Computed values

In the lab, Na2TeO4 (phase not stated) shows a heat capacity of 138.9 J/(mol K) (300 K). When sodium tellurate(VI) (Na2TeO4) (space group No. 60) is calculated with r2SCAN, the constant-volume heat capacity at 50 K is 21.7 J/(mol K), the constant-volume heat capacity at 100 K is 58.8 J/(mol K), the constant-volume heat capacity at 200 K is 108.5 J/(mol K), the constant-volume heat capacity at 298 K is 135.1 J/(mol K), the constant-volume heat capacity at 600 K is 162.4 J/(mol K) and the constant-volume heat capacity at 1000 K is 170.1 J/(mol K). When BaAg2SnAs (space group No. 107) is calculated with r2SCAN+rVV10, the E_above_hull is 44 meV/atom, the cohesive energy is 3.55 eV atom⁻¹, the electronic DOS g(EF) is 0.25 per eV per atom, the unrenormalized Sommerfeld coefficient γ0 is 2.95 mJ/(mol K²), the crystallographic density Dx is 7.33 g/cc and the spin-orbit-corrected formation energy per atom is -0.533 eV atom⁻¹. We ran r2SCAN on cesium hydroselenate (CsHSeO4) (space group No. 14) and found that its S_vib at 50 K is 37.8 J/(mol K), its S_vib at 100 K is 80.5 J/(mol K), its S_vib at 200 K is 140.7 J/(mol K), its S_vib at 298 K is 184.1 J/(mol K), its S_vib at 600 K is 277.9 J/(mol K) and its S_vib at 1000 K is 357.0 J/(mol K). When Ca2PdCuN (space group P4/mmm) is calculated with r2SCAN, the E_above_hull is 94 meV/atom, the cohesive energy is 4.00 eV atom⁻¹, the electronic DOS g(EF) is 0.08 per eV per atom, the unrenormalized Sommerfeld coefficient γ0 is 0.90 mJ/(mol K²) and the crystallographic density Dx is 4.92 g/cc. We ran r2SCAN+rVV10 on Ac4Ir2S (space group R-3m) and found that its E_above_hull is 0.0 meV/atom, its cohesive energy is 5.94 eV atom⁻¹, its electronic DOS g(EF) is 0.15 per eV per atom, its unrenormalized Sommerfeld coefficient γ0 is 2.38 mJ/(mol K²), its crystallographic density Dx is 9.65 g/cc and its spin-orbit-corrected formation energy per atom is -1.100 eV atom⁻¹. We ran r2SCAN on LiNd2OsO6 (space group No. 14) and found that its constant-volume heat capacity at 50 K is 34 J/(mol K), its constant-volume heat capacity at 100 K is 83 J/(mol K), its constant-volume heat capacity at 200 K is 158 J/(mol K), its constant-volume heat capacity at 298 K is 196 J/(mol K), its constant-volume heat capacity at 600 K is 234 J/(mol K) and its constant-volume heat capacity at 1000 K is 243 J/(mol K). We ran r2SCAN on V5Sb4 (space group No. 87) and found that its S_vib at 50 K is 27.0 J/(mol K), its S_vib at 100 K is 95.4 J/(mol K), its S_vib at 200 K is 214.2 J/(mol K), its S_vib at 298 K is 296.1 J/(mol K), its S_vib at 600 K is 447.3 J/(mol K) and its S_vib at 1000 K is 560.7 J/(mol K). When Ba2Ir2In (space group No. 15) is calculated with r2SCAN, the E_above_hull is 80 meV/atom, the cohesive energy is 4.51 eV atom⁻¹, the electronic DOS g(EF) is 0.47 per eV per atom, the unrenormalized Sommerfeld coefficient γ0 is 5.55 mJ/(mol K²), the crystallographic density Dx is 9.45 g/cc and the spin-orbit-corrected formation energy per atom is -0.351 eV atom⁻¹. We ran r2SCAN+rVV10 on gold(II) sulfate (AuSO4) (space group No. 2) and found that its constant-volume heat capacity at 50 K is 27.6 J/(mol K), its constant-volume heat capacity at 100 K is 49.2 J/(mol K), its constant-volume heat capacity at 200 K is 78.6 J/(mol K), its constant-volume heat capacity at 298 K is 99.0 J/(mol K), its constant-volume heat capacity at 600 K is 129.6 J/(mol K) and its constant-volume heat capacity at 1000 K is 141.0 J/(mol K). When GaAlP2 (space group No. 10) is calculated with PBEsol, the lowest optical phonon frequency at Γ (imaginary shown as negative) is 70.26 cm⁻¹, the mean linear thermal expansivity at 300 K is 4.621 ×10⁻⁶ K⁻¹, the Grüneisen constant γ at 300 K is 0.627, the isobaric heat capacity Cp at T = 300 K is 85.52 J/(mol K) and the entropy at 298.15 K is 96.56 J/(mol K). We ran r2SCAN on CeEuF6 (space group No. 38) and found that its E_above_hull is 0.0 meV/atom, its cohesive energy is 5.67 eV atom⁻¹, its electronic DOS g(EF) is 1.28 per eV per atom, its unrenormalized Sommerfeld coefficient γ0 is 24.16 mJ/(mol K²) and its crystallographic density Dx is 6.35 g/cc. When Mg6NiPtPd4 (space group No. 139) (-0.8% uniaxial strain along [001]) is calculated with PBEsol+DMFT, the Sommerfeld coefficient γ is 9.17 mJ/(mol K²). We ran r2SCAN on Mg3In4Al (space group No. 139) and found that its E_above_hull is 59 meV/atom, its cohesive energy is 2.34 eV atom⁻¹, its electronic DOS g(EF) is 0.39 per eV per atom, its unrenormalized Sommerfeld coefficient γ0 is 7.28 mJ/(mol K²) and its crystallographic density Dx is 5.21 g/cc. When InRuO4 (space group No. 13) is calculated with r2SCAN, the constant-volume heat capacity at 50 K is 14.4 J/(mol K), the constant-volume heat capacity at 100 K is 42.6 J/(mol K), the constant-volume heat capacity at 200 K is 87.6 J/(mol K), the constant-volume heat capacity at 298 K is 112.8 J/(mol K), the constant-volume heat capacity at 600 K is 138.0 J/(mol K) and the constant-volume heat capacity at 1000 K is 145.2 J/(mol K). When Sc5FeCu4 (space group No. 123) is calculated with r2SCAN, the E_above_hull is 49 meV/atom, the cohesive energy is 4.23 eV atom⁻¹, the electronic DOS g(EF) is 0.82 per eV per atom, the unrenormalized Sommerfeld coefficient γ0 is 19.2 mJ/(mol K²) and the crystallographic density Dx is 5.25 g/cc. When KRh2P2 (space group No. 139) is calculated with PBEsol+DMFT, the Sommerfeld coefficient γ is 3.560 mJ/(mol K²). When Li2CrCl4 (space group No. 15) is calculated with r2SCAN+U, the S_vib at 50 K is 21.0 J/(mol K), the S_vib at 100 K is 69.3 J/(mol K), the S_vib at 200 K is 154.7 J/(mol K), the S_vib at 298 K is 216.3 J/(mol K), the S_vib at 600 K is 332.5 J/(mol K) and the S_vib at 1000 K is 420.7 J/(mol K). When PdCuAl2 (space group No. 225) is calculated with PBEsol, the lowest optical phonon frequency at Γ (imaginary shown as negative) is 119.5 cm⁻¹, the mean linear thermal expansivity at 300 K is 14.66 ×10⁻⁶ K⁻¹, the Grüneisen constant γ at 300 K is 2.373, the isobaric heat capacity Cp at T = 300 K is 95.24 J/(mol K) and the entropy at 298.15 K is 127.48 J/(mol K). We ran PBEsol+DMFT on V8CrMo3 (space group No. 12) and found that its Sommerfeld coefficient γ is 38.06 mJ/(mol K²). When Sr6CaSn(BO3)6 (space group No. 148) is calculated with r2SCAN, the constant-volume heat capacity at 50 K is 99 J/(mol K), the constant-volume heat capacity at 100 K is 262 J/(mol K), the constant-volume heat capacity at 200 K is 442 J/(mol K), the constant-volume heat capacity at 298 K is 544 J/(mol K), the constant-volume heat capacity at 600 K is 691 J/(mol K) and the constant-volume heat capacity at 1000 K is 752 J/(mol K). When Ag2HgGeSe4 (space group No. 121) is calculated with r2SCAN+rVV10, the E_above_hull is 23 meV/atom, the cohesive energy is 2.96 eV atom⁻¹, the electronic DOS g(EF) is 0.003 per eV per atom, the unrenormalized Sommerfeld coefficient γ0 is 0.056 mJ/(mol K²), the crystallographic density Dx is 6.40 g/cc and the spin-orbit-corrected formation energy per atom is -0.220 eV atom⁻¹. We ran PBEsol+DMFT on Co2PtNi3(0001) (space group No. 166) (6.2 Å film) and found that its Sommerfeld coefficient γ is 212.34 mJ/(mol K²). In the lab, Si3N4 (P63/m) shows a volume of 10.42 Å³/atom (diffraction), a density of 3.2 g/cm³ (ceramic, hot-pressed, >95% Si3N4), a bulk modulus of 270 GPa (equation of state) and a heat capacity of 99.75 J/(mol K) (β, 300 K). When beta-trisilicon tetranitride (Si3N4) is calculated with r2SCAN, the V(300 K) is 10.47 Å³ per atom, the density ρ at T = 300 K is 3.18 g/cc, the B_static is 255 GPa, the bulk modulus B at 0 K is 249 GPa, the bulk modulus B at 300 K is 249 GPa and the Cp(300 K) is 91.7 J/(mol K). We ran r2SCAN+U on KMn(CO3)F (space group No. 188) and found that its constant-volume heat capacity at 50 K is 33.6 J/(mol K), its constant-volume heat capacity at 100 K is 73.5 J/(mol K), its constant-volume heat capacity at 200 K is 109.2 J/(mol K), its constant-volume heat capacity at 298 K is 126.0 J/(mol K), its constant-volume heat capacity at 600 K is 152.6 J/(mol K) and its constant-volume heat capacity at 1000 K is 164.5 J/(mol K). We ran r2SCAN on Sc4Ni3Rh (space group No. 47) and found that its E_above_hull is 8 meV/atom, its cohesive energy is 5.05 eV atom⁻¹, its electronic DOS g(EF) is 0.61 per eV per atom, its unrenormalized Sommerfeld coefficient γ0 is 11.44 mJ/(mol K²) and its crystallographic density Dx is 6.00 g/cc. When Ag5F6 (space group No. 12) is calculated with r2SCAN, the E_above_hull is 35 meV/atom, the cohesive energy is 2.96 eV atom⁻¹, the electronic DOS g(EF) is 0.31 per eV per atom, the unrenormalized Sommerfeld coefficient γ0 is 8.0 mJ/(mol K²) and the crystallographic density Dx is 6.53 g/cc. We ran r2SCAN+rVV10 on Sc3HfSb4 (space group No. 65) and found that its E_above_hull is 24 meV/atom, its cohesive energy is 4.80 eV atom⁻¹, its electronic DOS g(EF) is 0.28 per eV per atom, its unrenormalized Sommerfeld coefficient γ0 is 5.36 mJ/(mol K²), its crystallographic density Dx is 6.71 g/cc and its spin-orbit-corrected formation energy per atom is -0.987 eV atom⁻¹. When CdInSnS4 (space group No. 74) is calculated with r2SCAN, the E_above_hull is 74 meV/atom, the cohesive energy is 3.27 eV atom⁻¹, the electronic DOS g(EF) is 0.35 per eV per atom, the unrenormalized Sommerfeld coefficient γ0 is 5.81 mJ/(mol K²), the crystallographic density Dx is 4.70 g/cc and the spin-orbit-corrected formation energy per atom is -0.620 eV atom⁻¹. When Ba2NiPdO5 (space group No. 36) is calculated with r2SCAN+U, the E_above_hull is 168 meV/atom, the electronic DOS g(EF) is 0.15 per eV per atom, the unrenormalized Sommerfeld coefficient γ0 is 3.15 mJ/(mol K²) and the crystallographic density Dx is 6.36 g/cc. As measured, NbO2 (I41/a) has a density of 5.9 g/cm³ (single crystal, 293 K). As measured, NbO2 (tetragonal, I41/a) has a cohesive energy of 6.9272 eV per atom (0 K). We ran r2SCAN on niobium(IV) oxide (NbO2) (space group No. 61) and found that its E_above_hull is 53 meV/atom, its cohesive energy is 6.78 eV atom⁻¹, its electronic DOS g(EF) is 0.11 per eV per atom, its unrenormalized Sommerfeld coefficient γ0 is 0.81 mJ/(mol K²) and its crystallographic density Dx is 6.33 g/cc. When Ba2GeSe2S2 (space group No. 11) is calculated with r2SCAN+rVV10, the constant-volume heat capacity at 50 K is 72.1 J/(mol K), the constant-volume heat capacity at 100 K is 119.7 J/(mol K), the constant-volume heat capacity at 200 K is 153.3 J/(mol K), the constant-volume heat capacity at 298 K is 163.8 J/(mol K), the constant-volume heat capacity at 600 K is 171.5 J/(mol K) and the constant-volume heat capacity at 1000 K is 173.6 J/(mol K). When AlCo2 (space group No. 227) is calculated with PBEsol+DMFT, the Sommerfeld coefficient γ is 10.308 mJ/(mol K²).